We ran r2SCAN on SnBa4SiO8 in No. 6 and found that its softest optical mode frequency at q = 0 (negative if unstable) is -33.78 cm^-1, its mean electronic dielectric constant ε∞ is 3.277 and its orientationally averaged refractive index in the long-wavelength limit is 1.810. We ran AMSET without the carriers' screening of phonons (r2SCAN's bands fitted to HSE06's, with spin-orbit coupling) on CdGeP2 chalcopyrite and found that its thermoelectric power from AMSET for 10¹⁹ electrons/cm³ at 900 K is -476 μV K⁻¹ and its polar optical phonon scattering rate of electrons in the pure crystal at 900 K is 57.2 per ps. When CeTe3 in No. 63 is calculated with PBE+D3, the lattice parameter a is 4.361 Å, the unit-cell edge length b is 25.059 Å and the c-axis lattice parameter is 4.373 Å. Experiment gives it b = 26.02 Å (single crystal, X-ray diffraction, on the paper's own axes). When NiCoBaAs2 in No. 119 (in the unit cell of BaCoNiP2) is calculated with HSE06, the softest optical mode frequency at q = 0 (negative if unstable) is 76.63 cm^-1. We ran MS2 on AuPtAs2 in No. 164 and found that its enthalpy of formation is -0.10 eV atom⁻¹. We ran r2SCAN on Mn2Sr2P2N in No. 12 and found that its calculated band gap Eg is 0.00 eV. When meridianiite-type MgCrO4·11H2O is calculated with r2SCAN + spin-orbit coupling, the VB spin splitting is 0.00 meV, the valence-band spin-splitting coefficient α is 0.00 eV Å, the spin-orbit-induced spin splitting in the conduction band is 0.00 meV and the spin-splitting coefficient αCB is 0.00 eV Å. When C10H10Cl4N2Pt in C2/m is calculated with rVV10, the enthalpy of formation is -0.28 eV atom⁻¹. We ran r2SCAN+rVV10 on Pm-3m VIr3(110)/Pm-3m ZrRu(110) and found that its work per unit area to separate the interface into two free surfaces is 5.38 J m⁻², its shortest nearest-neighbor distance across the interface is 2.62 Å and its ΔΦ (film relative to the substrate) is 0.467 eV. When HfAu2BaSe3S in No. 1 (in the unit cell of BaAg2HfSe3S) is calculated with r2SCAN (remark: without LO-TO splitting), the top zone-centre optical mode is 347 cm^-1. We ran r2SCAN on MoZr6Te2 in No. 189 and found that its real part of the dielectric function at 633 nm is -0.13 and its imaginary part of the dielectric function at 633 nm is 24. When RbNaTiBr6 in P312 is calculated with r2SCAN+rVV10 shifted to the HSE06 gap, the refractive index perpendicular to the c axis at 589 nm is 2.04 and the RI at 589 nm (along c) is 2.03. We ran r2SCAN+rVV10 on P-6m2 WN(10-10)/Pm-3m HfRu(100) and found that its work per unit area to separate the interface into two free surfaces is 4.29 J m⁻², its shortest nearest-neighbor distance across the interface is 2.09 Å and its ΔΦ (film relative to the substrate) is 0.650 eV. When a (110)-oriented surface of Al6Mn in No. 63 (top layer Al, then 2 Al) is calculated with r2SCAN, the Al surface-atom displacement along the outward normal, referenced to the slab center is -0.08 Å. We ran r2SCAN+rVV10 on P42/mnm IrO2(100)/P42/mnm GeO2(110), coincidence cell 3 (remark: this method failed a lab check: work of separation) and found that its work per unit area to separate the interface into two free surfaces is 0.517 J m⁻². We ran r2SCAN with HSE06 band edges on an interstitial H atom in RuPS in No. 14 and found that its zero-phonon line energy E_ZPL for capture of a hole by the defect with charge 0 is 1.06 eV, its dFC (hole capture, initial charge state 0) is 0.32 eV, its peak emission energy Eem for hole capture at charge 0 (if radiative) is 0.75 eV and its emission FWHM at 300 K for hole capture in charge state 0 is 0.36 eV.